Calculations on CaRhH3 (calcium rhodium hydride) (space group Pm-3m, no. 221) with DFT (PBEsol) yield an E_form of -0.65 eV/atom.
With DFT (r2SCAN), we obtain for CaAl2Si2-type BaCd2As2 (space group P-3m1, no. 164) an atomic volume of 27.7 Å³/atom.
Calculations on Pu7Mg5B6 (plutonium magnesium boride) (space group P31m, no. 157) with DFT (PBE) yield a theoretical density of 9.86 g/cm^3, a cohesive energy per atom of 4.00 eV/atom and an electronic density of states at the Fermi level N(E_F) of 1.449 per eV per atom.
With DFT (r2SCAN), we obtain for BaSi2 (barium disilicide) (space group R-3m, no. 166) an E_form of -0.29 eV/atom. Measurements on BaSi2 (Pnma) find a formation enthalpy of -36.6 kcal/mol (298 K).
Calculations on As1 Ge1 La2 Pd2 (space group P-6m2, no. 187) with DFT (PBEsol) yield an electron-phonon resistivity at room temperature along the direction of highest conductivity of 65.98 micro-ohm cm, a ρ_max/ρ_min over crystal directions of 3.84 and a square-wire resistivity ρ (w = 8 nm, T = 300 K) of 85.5 micro-ohm cm.
Calculations on ordered Na0.5Li0.5BF4 (space group Pmma, no. 51) with DFT (r2SCAN) yield an optical dielectric constant of 1.75, a frequency of the lowest-lying optical mode of -44 cm-1 and a highest zone-centre phonon wavenumber with the longitudinal-optical (LO) correction of 1194 cm-1.
With r2SCAN+rVV10, we obtain for CsNbCl6 (cesium hexachloroniobate(V)) (space group R-3, no. 148) an E_form of -1.85 eV/atom.
Calculations on AuCuIn2 intermetallic (space group P-3m1, no. 164) with PET-MAD-S 1.6 (machine-learned potential) yield a C44 of 29.48 GPa and a Poisson's ratio ν_H in the Hill approximation of 0.424.
Calculations on Ga2HfCl6 (space group P-31m) with r2SCAN+rVV10 yield a theoretical density of 3.39 g/cm^3 and a cohesive energy per atom of 3.84 eV/atom.
With DFT (PBEsol), we obtain for B3 N2 Sb1 (space group I-4m2, no. 119) an atomic volume of 9.7 Å³/atom.
With PBE+D3, we obtain for (POBr3)2(Br2) (space group P-1) a net magnetic moment μ of 0.00 μ_B/atom.
With DFT (PBE), we obtain for neutral Cu in an interstitial position (Cu_i) in Ba2SrO3 (barium strontium oxide) (space group P-3m1, no. 164) (periodic cell with 24 atoms) (remark: doubtful) a total spin magnetic moment of the cell of 0.103 μB and a maximum atom-resolved spin moment of 0.002 μB.
Calculations on Na2CrF4 (sodium chromium fluoride) (space group P2_1/c, no. 14) with r2SCAN+U+rVV10 (remark: the magnetic order is undecided) yield a net magnetic moment μ of 0.57 μ_B/atom.
Calculations on beta-cristobalite silica (space group I-42d, no. 122) ((001)-plane biaxial strain: +2%) with rSCAN yield an atomic volume of 15.4 Å³/atom. Experimentally, unstrained SiO2 (P3221) has a volume of 12.56 Å³/atom (diffraction).
With r2SCAN, for the best-conducting or the mean polarisation, we obtain for cubic double perovskite Ba2MgOsO6 a ħω_p of the lowest plasmon (most conductive polarisation or polarisation average) of 0.83 eV.
With r2SCAN+rVV10, we obtain for In1 P1 S4 (space group Pc, no. 7) (remark: without LO-TO splitting) a top zone-centre optical mode of 582 cm-1.
With PBEsol, fully quasi-harmonic, we obtain for YbPdTl intermetallic (space group P-62m, no. 189) a direction-averaged CLTE (PBEsol, full QHA, T = 300 K) of 17.0 10⁻⁶/K.
With r2SCAN, of the electrons alone, at long wavelengths, we obtain for KInTe2 (potassium indium telluride) (space group I4/mcm, no. 140) a birefringence of 0.460 and an index of refraction of 2.621.
Calculations on NiCoAl2O6 (nickel cobalt aluminum oxide) (space group R3, no. 146) with r2SCAN+U yield a calculated smallest direct gap of 1.23 eV.
Calculations on Sc2ZrTe3 (scandium zirconium telluride) (space group P6_3/mmc, no. 194) with r2SCAN, from the optical spectrum yield a Drude plasma energy ħω_p of 3.57 eV.
With DFT (r2SCAN), we obtain for Gd2Ni17 intermetallic (space group R-3m, no. 166) a bulk modulus of 172 GPa.
Calculations on Tm3Pd3Ge2Si (space group P-62m) with DFT (PBE) yield a theoretical density of 9.89 g/cm^3, an energy relative to the most stable decomposition products of 21 meV per atom and an electronic density of states at the Fermi level N(E_F) of 0.56 per eV per atom.
Calculations on YAu2 intermetallic (space group I4/mmm, no. 139) with DFT (LDA) yield a frequency of the lowest Γ-point optical mode (negative values denote imaginary frequencies) of 84.68 cm-1.
Calculations on MnGeN2 (manganese germanium nitride) (space group I-42d, no. 122) (transition: Néel) with PBE+U linear response, mean field yield a mean-field T_N from linear-response exchange constants of 694 K.